First-principles data

Task: estimate the linear response in PBEsol result for Sr₃Al₄Si₂ [P-3m1].
Answer: electron-phonon coupling parameter λ_el-ph 0.56

Q: What does r2SCAN meta-GGA give for KRuRhSb₂ [P4/nmm]?
A: The modulus of elasticity in shear is 19 GPa and the modulus of elasticity is 48 GPa.

Task: estimate the DFT-LDA result for B2 MgAu [Pm-3m].
Answer: volume 17 Å³/atom
Measurements on it find a volume of 17.31 Å³/atom (diffraction).

Task: estimate the r2SCAN meta-GGA result for Zr₄InC₃ [R-3m].
Answer: ρ_calc 6.81 g/cc, energy above the lowest-energy combination of other phases 9 meV/atom, cohesion energy 6.93 eV per atom and N(E_F) 0.21 per eV per atom

Q: What does DFT-LDA give for MgAl₂O₄ spinel (biaxial ε_∥ = -3%, (001) plane) (remark: doubtful)?
A: The m_h* (harmonic average over directions) is 1.821 m_e.

Task: estimate the DFT (PBE) result for L12 TiRh₃.
Answer: electronic density of states near the Fermi level (within about 0.2 eV) 0.918 states/eV per atom and average band velocity magnitude at E_F 4.023 10⁵ m/s

Q: What does r²SCAN+rVV10 give for NaLi₃Zn₂I₈ [P2₁/m]?
A: The maximum n⁷p²/(ρv) for Brillouin scattering is 462.5 10⁻⁹ m² s/kg, the pressure dependence of the mean index of refraction d⟨n⟩/dP is 44.20 10⁻³ per GPa, the maximum stress-optic constant C is 11 per TPa and the maximum acousto-optic figure of merit M_2 for longitudinal waves is 52.61 10⁻¹⁵ s³/kg.

Q: What does DFT (PBE) give for a Cl-for-Te substitution (Cl_Te) in ZnTe [I-4m2] (6.25% Cl doping, +1.2% biaxial strain in the (001) plane)?
A: The a is 4.423 angstrom, the cell length c is 6.064 angstrom, the average distance from the dopant site to its 4 nearest neighbors is 2.719 angstrom and the relative change in volume per atom is -0.005 %.

Q: What does PET-OMAD-S (machine-learned potential) give for NaNCSe [R3m]?
A: The lowest optical phonon frequency at Γ (imaginary shown as negative) is 51.19 cm-1.

Q: What does r2SCAN meta-GGA give for VWOs [Pnma]?
A: The ρ_calc is 16.29 g/cc, the cohesion energy is 7.01 eV per atom and the N(E_F) is 0.776 per eV per atom.

Q: What does DFT (PBEsol) give for ZnO (uniaxially strained by +1% along [0001])?
A: The average Poisson strain is -0.333 %.

Task: estimate the DFT (PBEsol) result for zinc-blende InP [F-43m] (-2.4% uniaxial strain along [110]).
Answer: Poisson's ratio (Hill) 0.302, aggregate compressional wave velocity V_P 4.839 km/s, shear sound speed (polycrystalline) 2.579 km/s and Debye temperature Θ_D from the average sound velocity 293.1 K
Experimentally, unstrained InP (F-43m) has a Poisson's ratio of 0.292 (isotropic average of measured elastic constants), a longitudinal speed of sound of 5.13 km/s and a transverse speed of sound of 3.1 km/s. Experimentally, unstrained InP (zincblende, F-43m) has a Debye temperature of 321 K (0 K).

Task: estimate the r2SCAN meta-GGA result for CaCd₄Mn₂O₈ [Immm].
Answer: enthalpy of formation -1.8 eV per atom

Task: estimate the r²SCAN+rVV10 result for Bi₄Te₃ [P-3m1].
Answer: total magnetic moment per atom 0.0 μ_B/atom

Task: estimate the r2SCAN meta-GGA result for CaNiSn [Pnma].
Answer: total magnetic moment per atom 0.0 μ_B/atom

Task: estimate the r²SCAN+rVV10 result for Na₂HgSn [Cmcm].
Answer: enthalpy of formation -0.2 eV per atom

Task: estimate the DFT (PBEsol) result for half-Heusler LiZnP (external pressure of 6 GPa).
Answer: a 5.538 angstrom, ρ_calc 4.039 g/cc, mean nearest-neighbour (NN) spacing 2.398 angstrom, shortest center-to-vertex distance in the Zn coordination polyhedron 2.398 angstrom, maximum distance from Zn to its first-shell neighbors 2.398 angstrom and relative volume change -7.004 %
As measured, LiZnP (MgAgAs type, F-43m) at ambient pressure has a = 5.779 Å.

Task: estimate the r2SCAN meta-GGA result for CaMn₃C₄ [P-43m].
Answer: energy above the lowest-energy combination of other phases 634 meV/atom and N(E_F) 0.14 per eV per atom

Q: What does anisotropic Eliashberg theory in PBEsol give for LaMgAg [P-62m]?
A: The anisotropic Eliashberg T_c is 1.6 K.

Task: estimate the r²SCAN+rVV10 result for NaCoP2S6 [P312].
Answer: ρ_calc 2.77 g/cc, energy above the lowest-energy combination of other phases 46 meV/atom and cohesion energy 3.68 eV per atom

Q: What does DFT (PBE) give for B1 KBr?
A: The Poisson's ratio (Hill) is 0.266, the aggregate compressional wave velocity V_P is 3.000 km/s, the shear sound speed (polycrystalline) is 1.694 km/s and the Debye temperature Θ_D from the average sound velocity is 167.2 K.
Measurements on it find a Poisson's ratio of 0.3 (rocksalt), a longitudinal speed of sound of 3.051 km/s (rock salt, single crystal, 300 K, Hill average of single-crystal constants, ultrasonic pulse), a transverse speed of sound of 1.7 km/s (at 298 K) and a Debye temperature of 174 K (cubic).

Task: estimate the GW (G0W0@LDA) result for CaO (+3.6% equibiaxial strain in (001), other strain components zero).
Answer: computed minimum direct band gap 6.195 eV
In experiments on unstrained CaO (NaCl type, Fm-3m), the smallest direct gap is 6.88 eV (single crystal, 2 K, direct gap at X point).

Q: What does r²SCAN, Reuss's bound at 300 K give for TiMoRe2 [Fm-3m]?
A: The bulk modulus (Reuss bound) at room temperature calculated with r²SCAN is 284 GPa.

Task: estimate the DFT (PBEsol) result for 3C-SiC [F-43m].
Answer: effective mass of electrons 0.29 m_e
When it is measured, the electron mass is 0.31 m_e (zincblende).

Task: estimate the DFT-LDA result for Be5Pt [F-43m].
Answer: computed minimum direct band gap 0.796 eV

Task: estimate the DFT (PBEsol) result for K₄HgP₂ [R-3m].
Answer: shear modulus (VRH average) 9.00 GPa, polycrystalline Young's modulus (Hill) 23.15 GPa, C11 31.84 GPa, C12 10.64 GPa and C13 8.47 GPa

Q: What does DFT (PBE) give for TiRu₂Al [P4/mmm]?
A: The electronic density of states near the Fermi level (within about 0.2 eV) is 0.622 states/eV per atom and the average band velocity magnitude at E_F is 4.065 10⁵ m/s.

Q: What does r2SCAN meta-GGA give for RbTaOCl4 [Pmn21]?
A: The optical permittivity ε_opt is 3.37.

Task: estimate the HSE06 hybrid DFT result for Rb₄Zr₃Se₁₄ [C2/c].
Answer: computed energy gap 2.1 eV

Q: What does r2SCAN meta-GGA give for Na2ZrSnS4 [Cmmm]?
A: The ρ_calc is 3.75 g/cc, the energy above the lowest-energy combination of other phases is 147 meV/atom and the cohesion energy is 4.13 eV per atom.

Q: What does HSE06@PBE give for BeHgZnTe3 [P3m1]?
A: The computed energy gap is 1.4 eV.

Task: estimate the r²SCAN+rVV10 result for BiSbSe₂I₂ [P2₁/m].
Answer: low-frequency dielectric constant 57